DFT results

ordered BeZnSe<sub>1.5</sub>Te<sub>0.5</sub> in R3m by HSE06 -> volume 21.4 Å3/atom
RbEuS<sub>2</sub> in R-3m by r2SCAN+rVV10 -> volume 28.5 Å3/atom; vs experimental value: volume 28.12 Å³/atom (293 K, diffraction)
Ge<sub>13</sub>C in I-4m2 by GFN1-xTB (tight binding) -> volume 22.5 Å3/atom
Sc<sub>3</sub>InO<sub>4</sub>Cl<sub>2</sub>Br<sub>2</sub> in Fmm2 by LDA -> volume 18.6 Å3/atom
Y3In3TiTe8 in R-3m by r2SCAN+rVV10 -> volume 33.1 Å3/atom
LaLuZrGa<sub>2</sub> in I-4m2 by r2SCAN+SOC -> volume 24.8 Å3/atom
Au<sub>8</sub>In in C2/m by PET-MAD-S 1.6 (machine-learned potential) -> volume 18.2 Å3/atom
BaMgAsF in P4/nmm by PET-MAD-S 1.6+D3(BJ) (machine-learned potential) -> volume 22.7 Å3/atom
diplatinum silicide (Pt<sub>2</sub>Si) in I4/mmm, uniaxial strain ε = -1% along [001] by r²SCAN -> volume 15.4 Å3/atom; vs experimental value: unstrained Pt2Si (I4/mmm): volume 15.49 Å³/atom (diffraction)
LaYCuZn in P4mm by LAK -> volume 25.0 Å3/atom
CeMgRuRh in Pmmm by r²SCAN -> volume 17.4 Å3/atom
SrNiIrGe<sub>2</sub> in I-4m2 by r²SCAN -> volume 18.6 Å3/atom
Cu<sub>13</sub>Ga<sub>2</sub> in P-1 by r²SCAN -> volume 11.8 Å3/atom
Sc<sub>2</sub>MoO<sub>6</sub> in P4<sub>2</sub>/mnm by r²SCAN -> volume 11.7 Å3/atom
Al2Ti5N3 in R-3m by r²SCAN -> volume 12.3 Å3/atom
Co<sub>6</sub>BPb<sub>2</sub> in P-62m by PBEsol -> volume 13.0 Å3/atom
MgAuInTe<sub>3</sub> in P1 by MACE-MPA-0+D3(BJ) (machine-learned potential) -> volume 32.9 Å3/atom
Na<sub>2</sub>MnF<sub>6</sub> in P-31m, collinear AFM, moments changing sign from one (11-20) plane to the next by r2SCAN+rVV10 -> volume 12.0 Å3/atom
Nb<sub>4</sub>CN<sub>3</sub> in P2/m by r2SCAN+SOC -> volume 10.8 Å3/atom
NbNi3 in Pmmn, -1.6% biaxial strain in the (010) plane by PET-OMat-S (machine-learned potential) -> volume 12.1 Å3/atom; vs experimental value: unstrained NbNi3 (Pmmn): volume 12.44 Å³/atom (diffraction)
TiRhCuSn in F-43m by HISS -> volume 15.1 Å3/atom
Y<sub>2</sub>ZnIn in P4/mmm, uniaxial strain ε = -1.2% along [001] by HISS -> volume 24.5 Å3/atom
CaSrAgGa in F-43m by PBEsol -> volume 26.1 Å3/atom
CuAl in R-3m by EAM (force field) -> volume 13.0 Å3/atom; vs experimental value: CuAl (C2/m): volume 14.03 Å³/atom (diffraction)
Mn13Ge2 in C2/m by r²SCAN -> volume 14.7 Å3/atom
ZnCoC<sub>4</sub>N<sub>4</sub>Se<sub>4</sub> in I-4 by MACE-MPA-0 (machine-learned potential) -> volume 23.4 Å3/atom
Ba<sub>3</sub>FeTa<sub>2</sub>O<sub>9</sub> in C2/m by r2SCAN+U -> volume 13.9 Å3/atom
GeSi3 in P-4m2, +2.4% uniaxial strain along [100] by r2SCAN-L -> volume 20.9 Å3/atom
L12-ordered Fe<sub>3</sub>Pt, under biaxial strain of +1.5% in the (111) plane by r²SCAN -> volume 13.1 Å3/atom; vs experimental value: unstrained Fe3Pt (Pm-3m): volume 12.97 Å³/atom (diffraction)
TiV2TaSi4 in Pmm2 by r²SCAN -> volume 14.2 Å3/atom
Eu4AsSe3 in I4/mmm by r2SCAN+rVV10 -> volume 27.9 Å3/atom
CsTlTcCl6 in P-31c by r2SCAN+rVV10 -> volume 33.2 Å3/atom